Calculated properties

With PBEsol, we obtain for Cd3HgS4 (P-43m) a mean phonon thermal conductivity κph at a temperature of 300 K of 3.746 W m⁻¹ K⁻¹ and a mean phonon thermal conductivity κph at 300 K, excluding phonon-isotope scattering of 3.820 W m⁻¹ K⁻¹.

With r2SCAN+rVV10, we obtain for Pr3SnTe2 (C2/c) (remark: 4f moments left out) a net spin moment of 0.00 Bohr magnetons per atom.

Calculations on Ti2CdAu (P4mm) ((1+1) SL) with PBEsol (remark: doubtful: the average over energy may be far from the value at the Fermi level itself, and can even change the other way) yield a density of states N(E) averaged over approximately EF ± 0.4 eV of 0.795 states/eV per atom.

Calculations on aluminum nitride (10-10) [P63mc] covered by Rb2Se3(110) [Cmc21] with r2SCAN+rVV10 yield an interfacial work of separation of 0.532 J/m2, a shortest distance across the interface of 2.47 Å and a dipole potential step across the interface of -1.24 eV.

With r²SCAN, we obtain for Dy3CuSiS7 (P63) (at 600 K) an upper cut-off frequency enclosing 50% of the integrated spectral thermal conductivity κ(ω) for 100 nm grains of 43 cm⁻¹ and an upper cut-off frequency enclosing 90% of the integrated spectral thermal conductivity κ(ω) for 100 nm grains of 113 cm⁻¹.

Calculations on C16H8F3NS3 (P-1) with r2SCAN+rVV10 yield a S 3p orbital occupancy per atom of 3.8, a centre of gravity of the occupied S 3p states with respect to the top of the valence band of -3.92 eV, a F 2p orbital occupancy per atom of 5.1 and a centre of gravity of the occupied F 2p states with respect to the top of the valence band of -6.66 eV.

With r²SCAN, we obtain for Y2IrGa6 (C2/m) a theoretical Eg of 0.00 eV.

Calculations on Zn2AlSb(OH)12 (P-3) with r2SCAN+rVV10 yield a conduction-band effective mass of 0.49 mₑ.

Calculations on HP-bismuth oxide (ε_biax = +1.6% in the (0001) plane, all other strains zero) with r²SCAN yield an ε(0) of 36.7. Experimentally, unstrained Bi2O3 (P21/c) has a static permittivity of 18.2 (298 K, at 2 MHz).

Calculations on a self-trapped electron in BaAg2SnSeS3 (P1) with r2SCAN+rVV10 (remark: no self-trapped carrier was found) yield an E_trap of 0.00 eV.

With r²SCAN, we obtain for Nd2AuP3 (Pnma) an unscreened Drude plasma energy of 1.39 eV, an unscreened plasma energy (minimum over polarisation directions) of 0.98 eV, a lowest plasmon energy ħω_pl of 16.21 eV, a fraction of incident sunlight absorbed by an opaque specimen of 55 %, a T_lum (film thickness 10 nm) of 26 % and a bandwidth of hyperbolic dispersion of 0.00 eV.

With r2SCAN+rVV10, we obtain for Hf2TiN4 (Pnma) a net spin moment of 0.00 Bohr magnetons per atom.

With r2SCAN+rVV10, we obtain for lead hexaselenohypodiphosphate (P21/c) a C44 of 23.6 GPa, a C55 of 21.0 GPa, a C66 of 16.6 GPa, a C15 of -3.4 GPa, a C25 of -0.1 GPa and a C35 of 3.3 GPa.

With r2SCAN+rVV10, we obtain for Cs4V2S7 (C2/m) a conduction-band effective mass of 2.30 mₑ.

With PBEsol, we obtain for hcp hafnium (P63/mmc) (-0.5% biaxial strain parallel to (10-10)) a volume per atom of 21.5 Å³ per atom. In the lab, unstrained Hf (P63/mmc) shows a volume of 22.35 Å³/atom (diffraction).

Calculations on Sr3Rh2Pd2Sb4 (P-3m1) with r2SCAN+rVV10 yield a lightness (L*) of 75, a CIELAB a* (+ red, − green) of 0.00, a CIE b* of 6 and a chroma (C*ab) of 6.